Calculated properties

Within r2SCAN, trigonal In2AlPAs2 [P3m1, no. 156] (under an applied pressure of 6 GPa) is found to have an atomic volume of 23.7 A^3/atom. hexagonal Ta3B2S [P63/mmc, no. 194] was studied in PBEsol, where its atomic volume equals 13.1 A^3/atom. When unstrained LaScO3 (Pnma) is measured, the volume is 13.31 Å³/atom (diffraction). orthorhombic LaScO3 [Pnma] (+1.2% uniaxial strain along [010]) was studied in PET-MAD-S 1.6 (machine-learned potential), where its atomic volume equals 13.3 A^3/atom. Experiment gives Cs3CrF7 (P4/mbm) a volume of 19.99 Å³/atom (diffraction). Within r2SCAN+U, Cs3CrF7 [Pbam] is found to have an atomic volume of 19.8 A^3/atom. Within vdW-DF3-opt1, Pd6Cu [R-3] is found to have an atomic volume of 14.4 A^3/atom. Within r2SCAN+rVV10, orthorhombic Ge2SiS6 [Fdd2, no. 43] is found to have an atomic volume of 22.8 A^3/atom. In the lab, C6H8N2O2 (P21/c) at ambient pressure shows a volume of 9.13 Å³/atom (100 K, diffraction). monoclinic C6H8N2O2 [P21/c, no. 14] (under an applied pressure of 4.5 GPa) was studied in HSE06+D3(BJ), where its atomic volume equals 7.2 A^3/atom. trigonal TiSi2C3 [P3m1, no. 156] (under an applied pressure of 10 GPa) was studied in PBEsol, where its atomic volume equals 10.7 A^3/atom. monoclinic Fe2NbTe3 [P21/m, no. 11] was studied in r2SCAN+rVV10, where its atomic volume equals 24.1 A^3/atom. Within r2SCAN, tetragonal Ba3Al2O6 [I4/mmm, no. 139] is found to have an atomic volume of 14.8 A^3/atom. La2InGa3Al4 [Amm2] was studied in MACE-MPA-0 (machine-learned potential), where its atomic volume equals 21.4 A^3/atom. trigonal ordered Ba0.5Ca0.5HgAl [P-3m1, no. 164] was studied in PBEsol, where its atomic volume equals 26.0 A^3/atom. CdI2-type VCl2 [P-3m1] was studied in PBE+U, where its atomic volume equals 26.2 A^3/atom. Measurements on InS (Pnnm) find a volume of 23.29 Å³/atom (diffraction). monoclinic indium monosulfide (InS) [C2/m, no. 12] was studied in PBEsol+D3(BJ), where its atomic volume equals 25.1 A^3/atom. Within SevenNet-0 (machine-learned potential), tetragonal MnPt6In [P4/mmm, no. 123] is found to have an atomic volume of 16.0 A^3/atom. Within r2SCAN, orthorhombic Au3PSe4 [Pmn21, no. 31] is found to have an atomic volume of 24.7 A^3/atom.